Q: What does DFT (r2SCAN) give for CaNi6B4 (P-3m1)?
A: The interband ε_2 at 3 eV is 12 and the interband ε_2 at 5 eV is 5.7.

Task: estimate the DFT (PBEsol) result for substitutional arsenic on the oxygen site (As(O)) (2-fold site) in alpha-vanadium pentoxide (on 1 of 20 sublattice sites).
Answer: energy of substitution 2.83 eV

Task: estimate the DFT (r2SCAN) result for ScCu4Al (Cmmm).
Answer: crystallographic density D_x 6.38 g/cm3, ΔE vs. competing phases 29 meV atom⁻¹, energy of cohesion 4.15 eV/atom and electronic density of states at the Fermi level N(E_F) 0.50 per eV per atom

Task: estimate the r²SCAN + SOC result for free carriers (electrons) in Cs2Cd(SeO3)2 (R-3m).
Answer: 900 K Seebeck coefficient when doped to 1e+18 carriers per cubic centimeter -615 uV/K, 900 K Seebeck coefficient when doped to 1e+19 carriers per cubic centimeter -418 uV/K, 900 K Seebeck coefficient when doped to 1e+20 carriers per cubic centimeter -225 uV/K and 900 K Seebeck coefficient when doped to 1e+21 carriers per cubic centimeter -66 uV/K

Q: What does r²SCAN, harmonic give for LaIrGe3 (I4mm)?
A: The phonon cutoff frequency from r2SCAN is 274 cm-1, the ω_min at cell-doubling q-points (r2SCAN, negative if imaginary) is 61 cm-1, the upper-to-lower edge frequency ratio of the lowest phonon band gap (r2SCAN, 1 if no gap) is 1.03, the single-axis r.m.s. atomic displacement √⟨u²⟩ of Ge at T = 0 K (r2SCAN meta-GGA) is 0.041 Å, the r2SCAN Ge-projected mean phonon frequency ⟨ω⟩ is 166 cm-1 and the Ge-sublattice mean force constant at the r2SCAN level is 133 N/m.

Q: What does DFT (r2SCAN) give for Pr3Co3Ga (Cmcm)?
A: The heat of formation is -0.14 eV/atom.

Task: estimate the DFT (r2SCAN) result for CaPd6Bi2 (P-3m1).
Answer: heat of formation -0.36 eV/atom

Q: What does DFT (r2SCAN) give for Nd3Ni2Sn7 (Cmmm)?
A: The incompressibility is 78 GPa.

Q: What does r²SCAN+rVV10 give for ZnIr2Te4 (Fd-3m)?
A: The convex hull distance ΔE_hull is 48 meV atom⁻¹, the energy of cohesion is 4.17 eV/atom, the crystallographic density D_x is 9.10 g/cm3 and the ΔE_f with SOC is -0.305 eV/atom.

Q: What does hybrid DFT (HSE06) give for Tl3UI2F6 (C2/m)?
A: The calculated VBM–CBM gap is 1.78 eV.

Q: What does DFT (r2SCAN) give for Sr2Pd4AlSn3 (P-4m2)?
A: The shear modulus is 21.5 GPa, the tensile modulus is 59.3 GPa, the Poisson coefficient is 0.38, the crystallographic density D_x is 7.27 g/cm3, the bulk modulus of elasticity is 82.2 GPa and the A^U is 0.46.

Task: estimate the r²SCAN+rVV10 shifted to the HSE06 gap result for C14H12Br4 (P-1).
Answer: long-wavelength refractive index 1.93, optical dielectric constant 3.73, optical constant n at 589 nm 2.03, long-wavelength Δn 0.382, birefringence (λ = 589 nm) 0.512 and Abbe no. 11

Q: What does r²SCAN shifted to the HSE06 gap + SOC give for Cs2TlBi (P21/m)?
A: The calculated onset–gap separation (E_onset − E_gap) is 0.10 eV, the lowest photon energy with direct absorption coefficient α_dir ≥ 10 μm⁻¹ is 1.21 eV, the direct absorption coefficient at 589 nm is 25 per μm and the maximum theoretical PV efficiency for a 0.5-micrometer-thick absorber (direct absorption only) is 12.1 %.

Q: What does r²SCAN+rVV10 give for SrTiO3 (110)/SiGe (110)?
A: The work per unit area to separate the interface into two free surfaces is 1.80 J/m2, the minimum distance across the interface d_min is 1.71 Å and the dipole-induced potential shift at the interface is -1.23 eV.

Task: estimate the r²SCAN+rVV10 result for amorphous Si0.473C0.231N0.297:H (9 at.% H, 2.429 g/cc) (remark: a learned potential made the glass; this method failed its lab check; its conductivities tend to be low).
Answer: Allen–Feldman thermal conductivity κ_AF at T = 600 K 1.33 W/m-K

Task: estimate the r²SCAN+rVV10 result for Cu (111)/TiSi (001) (FeB structure).
Answer: interfacial separation 1.81 Å

Task: estimate the r²SCAN with HSE06 band edges result for substitutional gallium on the germanium site (GaGe) in GeAs2O4 (P2_1/c) (Δμ at the growth limit of lowest defect ΔH_f).
Answer: defect formation energy E^f for a mid-gap Fermi level 0.70 eV

Q: What does r²SCAN+U and HSE06 give for Ba2FeSbO6 (Fm-3m)?
A: The highest LO frequency of the IR-active modes is 679 cm-1.

Task: estimate the DFT (r2SCAN) result for the (010) face of Tl2Cu(SeO4)2·6H2O (P2_1/c) (top layer O, then H).
Answer: onset of empty surface states below the bulk CB edge 0.10 eV and half the trace of the surface stress tensor (tensile positive) 0.1 N/m

Q: What does DFT (r2SCAN) give for BaSrCu2O4 (P4/mmm)?
A: The convex hull distance ΔE_hull is 36 meV atom⁻¹, the energy of cohesion is 4.74 eV/atom and the crystallographic density D_x is 6.13 g/cm3.

Q: What does hybrid DFT (HSE06) give for substitutional bromine on the tellurium site (BrTe) (site 1 of 4) in Sn5Te7 (P-3m1) (on 1 of 21 sublattice sites)?
A: The DOS near E_F (about ±0.4 eV) is 0.448 states/eV per atom.

Task: estimate the r²SCAN+rVV10 result for Pna21 ZnGeN2(010) on Fd-3m Ca2Ta2O7(100).
Answer: minimum distance across the interface d_min 1.81 Å and dipole-induced potential shift at the interface 0.09 eV

Q: What does DFT (r2SCAN) give for La2Pd3ZnSn4 (P-4m2)?
A: The real relative permittivity (n² − k²) at 633 nm is -2.2 and the dielectric loss factor ε″ at 633 nm wavelength is 17.

Q: What does DFT (r2SCAN) give for Cs4Pb3F10 (I4/mmm)?
A: The heat of formation is -2.72 eV/atom.

Q: What does DFT (r2SCAN) give for substitutional nickel on the cobalt site (NiCo) in CoWP2 (P6_3/mmc) (on 1 of 8 sublattice sites)?
A: The unit-cell edge length a is 3.294 Å, the unit cell dimension c is 11.16 Å, the ⟨d_NN⟩ (dopant site, 6-fold coordination) is 2.282 Å and the volume change per atom is 0.294 %.

Task: estimate the DFT (r2SCAN) result for Mg5Zr (C2/m).
Answer: C46 11.0 GPa

Q: What does RPA@r²SCAN give for LiCo2P2 (I4/mmm)?
A: The heat of formation is -0.54 eV/atom.

Q: What does r²SCAN+U give for YW2MoO8 (P2/c)?
A: The O 2p orbital occupancy per atom is 4.9 and the oxygen 2p band centre (filled states only, valence band top at zero) is -4.51 eV.

Q: What does hybrid DFT (HSE06) give for MgF2 (magnesium fluoride) (Cmcm)?
A: The calculated VBM–CBM gap is 8.27 eV.
Experiment gives MgF2 (P42/mnm) a band gap of 12.4 eV (reflectance).

Task: estimate the r²SCAN+rVV10 result for La2ZnSnSe5 (Cmc2_1).
Answer: effective electron mass in the a direction 0.67 m₀, electron effective mass along c 1.8 m₀ and electron effective mass along b 1.9 m₀

Task: estimate the r²SCAN+rVV10 shifted to the HSE06 gap result for SnON (C2/m).
Answer: long-wavelength refractive index 2.14, optical dielectric constant 4.57, optical constant n at 589 nm 2.28, long-wavelength Δn 0.170, birefringence (λ = 589 nm) 0.241 and Abbe no. 9.2

Task: estimate the DFT (r2SCAN) result for CaMgGe (Pnma).
Answer: electron DOS effective mass 1.3 m₀, effective density of states at the conduction band edge at 300 K 3.6e+19 cm⁻³, spacing of the two lowest CBs 0.00 eV, effective mass of holes 0.31 m₀, hole density-of-states effective mass 0.40 m₀ and valence band effective density of states N_v at 300 K 6.3e+18 cm⁻³